Computed values

## LiNaTe(010) surface (Pnma, no. 62), 6.8 Å film
PBEsol results
VBM depth below vacuum: 4.78 eV

## Cs2S8SrU3 (R3m, no. 160)
r2SCAN+rVV10 results
saturation magnetic polarisation J_s: 0.14 T

## Hg3Se2S (Cc), electrons
HSE06 with spin–orbit coupling results
maximum power factor divided by relaxation time at room temperature: 0.50 ×10¹⁰ W/(m K² s)
maximum power factor divided by relaxation time at 600 K: 1.8 ×10¹⁰ W/(m K² s)
maximum power factor divided by relaxation time at 900 K: 3.6 ×10¹⁰ W/(m K² s)

## N2TiZr2 (C2/m, no. 12)
anisotropic Eliashberg theory in r2SCAN results
superconducting transition temperature from anisotropic Eliashberg theory with the r2SCAN functional: 0.3 K

## InMg3Pd (C2/m, no. 12)
r²SCAN results
average Bader volume of Mg: 7.9 Å3
average Bader volume of Pd: 37.2 Å3
average Bader volume of In: 41.9 Å3

## Y5Ge3 (P63/mcm), Si substituting for Ge, 1 in 12
r2SCAN+SOC results
DOS within ~0.4 eV of E_F: 0.532 states/eV per atom

## HfLa2N2Te2 (I4/mmm, no. 139)
r²SCAN results
number of electrons in occupied 5d states per La atom: 1.6
centre of gravity of the occupied La 5d states with respect to the top of the valence band: -2.86 eV
number of electrons in occupied 4f states per La atom: 0.2
centre of gravity of the occupied La 4f states with respect to the top of the valence band: -1.81 eV
number of electrons in occupied 5d states per Hf atom: 2.1
centre of gravity of the occupied Hf 5d states with respect to the top of the valence band: -3.24 eV

## NiSiZr2 (Amm2, no. 38)
r²SCAN results
volume: 17.4 Å³ per atom

## Gd3RuO7 (Cmcm), -2.25% biaxial strain in the (010) plane
PBEsol results
volume: 12.5 Å³ per atom
measured: unstrained Gd3RuO7 (Cmcm): volume = 13.11 Å³/atom (diffraction)

## ZrPt6Cu5 (Cmmm)
r²SCAN results
number of electrons in occupied 4d states per Zr atom: 3.0
centre of gravity of the occupied Zr 4d states with respect to the Fermi energy: -3.67 eV
number of electrons in occupied 5d states per Pt atom: 9.1
centre of gravity of the occupied Pt 5d states with respect to the Fermi energy: -3.33 eV
number of electrons in occupied 3d states per Cu atom: 9.7
centre of gravity of the occupied Cu 3d states with respect to the Fermi energy: -2.47 eV

## AgMgO7P2 (C2, no. 5)
r2SCAN shifted to the HSE06 gap results
RI (long-wavelength limit): 1.96
optical permittivity ε_opt: 3.85
RI at 589 nm: 2.53
long-wavelength Δn: 0.428
double refraction for 589 nm light: 1.141
photon energy at which the direct absorption coefficient reaches 1 μm⁻¹: 2.26 eV

## Se2Sn (Ibam, no. 72)
r2SCAN+rVV10 shifted to the HSE06 gap results
n_a(589 nm): 2.66
refractive index n_b at 589 nm: 2.58
refractive index for 589 nm light polarised parallel to the c-axis: 2.87
measured: Se2Sn (P-3m1): refractive index = 3.26 (in the basal plane), refractive index = 2.88 (along c)

## BaGePPt3 (Cmcm, no. 63)
r²SCAN results
Ba 5d contribution to N(E_F) in states per eV per Ba atom: 0.34
Pt 5d contribution to N(E_F) in states per eV per Pt atom: 0.19
Ge 4s contribution to N(E_F) in states per eV per Ge atom: 0.050
Ge 4p contribution to N(E_F) in states per eV per Ge atom: 0.36
P 3p contribution to N(E_F) in states per eV per P atom: 0.32

## amorphous Zn75Si25 oxide
r2SCAN+rVV10 results
remark: a learned potential made the glass
Cahill-Pohl minimum thermal conductivity at room temperature: 0.98 W m-1 K-1
high-temperature amorphous limit of thermal conductivity (Cahill–Pohl): 1.1 W m-1 K-1
longitudinal acoustic velocity: 5.34 km s⁻¹
transverse sound speed c_T: 2.67 km s⁻¹

## C18H14FN3O2S2 (P-1, no. 2)
r2SCAN+rVV10 results
number of electrons in occupied 2p states per N atom: 3.2
centre of gravity of the occupied N 2p states with respect to the top of the valence band: -4.64 eV
number of electrons in occupied 3p states per S atom: 3.9
centre of gravity of the occupied S 3p states with respect to the top of the valence band: -3.31 eV
number of electrons in occupied 2p states per F atom: 5.3
centre of gravity of the occupied F 2p states with respect to the top of the valence band: -6.06 eV

## Al3In3Mn2Ru4 (I4/mmm, no. 139), on the lattice of Mn2Fe4Al3In3
HSE06 results
calculated VBM–CBM gap: 0.00 eV

## Ag2PbS2Te (Imm2, no. 44)
PET-OMat-S (machine-learned potential) results
Hill-averaged shear modulus G_H: 10.62 GPa
Hill-averaged Young's modulus: 29.35 GPa
ν_H: 0.382
speed of sound (longitudinal, polycrystalline): 3.067 km s⁻¹
transverse acoustic velocity v_T in polycrystalline form: 1.341 km s⁻¹
Debye temperature (elastic): 147.1 K

## SnSr4Te5 (I4/mmm, no. 139), +1.5% uniaxial strain along [001], other dimensions held
PBEsol results
lowest Γ-point phonon frequency excluding acoustic modes (imaginary reported as negative): -53.21 1/cm

## AgErSn (P-62m, no. 189)
r²SCAN results
remark: 4f levels left out
calculated VBM–CBM gap: 0.00 eV

## AgCa2S4Y (P2/m, no. 10)
r²SCAN results
vibrational Helmholtz free energy at 50 K: 32 meV atom⁻¹
vibrational Helmholtz free energy at 100 K: 27 meV atom⁻¹
vibrational Helmholtz free energy at 200 K: 7 meV atom⁻¹
vibrational Helmholtz free energy at 298 K: -23 meV atom⁻¹
vibrational Helmholtz free energy at 600 K: -159 meV atom⁻¹
vibrational Helmholtz free energy at 1000 K: -399 meV atom⁻¹

## cubic ZrO2 (110) on top of tetragonal GeO2 (110)
r2SCAN+rVV10 results
work of separation (WoS): 1.44 J m-2
shortest interatomic distance across the interface: 1.75 Å
interfacial dipole shift: -2.14 eV

## Au2F8Pt (P-1, no. 2)
r2SCAN+rVV10 results
Pugh's ratio B/G: 2.35
longitudinal elastic wave velocity (v_l): 2.96 km s⁻¹
v_t: 1.54 km s⁻¹
average sound velocity: 1.73 km s⁻¹
Debye temperature: 214 K
κ_L,min: 0.59 W m-1 K-1

## Ba2Cu2Se2S (C2/m)
r2SCAN+rVV10 shifted to the HSE06 gap results
principal refractive index at 589 nm (axis close to the bc-plane normal): 2.79
refractive index n_b at 589 nm: 2.92
index of refraction at 589 nm for light polarized 3° from the c-axis: 3.13

## PdCuGaO4 (Imma), neutral Cu-on-Pd antisite, 28-atom cell
B3PW91 results
calculated energy of the lowest unoccupied state relative to the highest occupied state: 0.000 eV
total magnetization of the cell: 3 Bohr magnetons
maximum site-projected spin moment: 0.808 Bohr magnetons

## Ba4PRh (P-1, no. 2)
PBEsol results
DOS within ~0.4 eV of E_F: 0.692 states/eV per atom

## VMnP2 (Pmc21)
r²SCAN results
electronic DOS at the Fermi energy: 0.49 per eV per atom

## Co2Ir (Immm, no. 71)
r²SCAN results
electronic DOS at the Fermi energy: 0.79 per eV per atom

## S5SiY6 (C2/m, no. 12)
r²SCAN results
electric field gradient V_zz at Si: 0.08 ×10²¹ V/m²
EFG asymmetry (Si): 0.49

## double perovskite Ba2O6ScTa (Fm-3m, no. 225)
G0W0+BSE results
electron–hole binding energy of the lowest direct excitonic state: 0.479 eV
RI at 589 nm (incl. excitons): 2.196

## wurtzite AlN, Ge dopant on an Al site neighboring a Ge dopant on an Al site (GeAl–GeAl)
HSE06 results
remark: the host may rearrange around Ge_Al–Ge_Al(-2)
association energy for (Ge_Al-Ge_Al)^2- formed from Ge_Al^- + Ge_Al^- (positive if bound): 0.09 eV

## Ca2CuZn5 (Cmcm, no. 63)
r²SCAN results
bulk resistivity times mean free path along the axis where the product is largest: 22.6 ×10⁻¹⁶ Ω m²

## Al3CuP2S2 (P-4m2, no. 115)
PBEsol results
lowest Γ-point phonon frequency excluding acoustic modes (imaginary reported as negative): 71.81 1/cm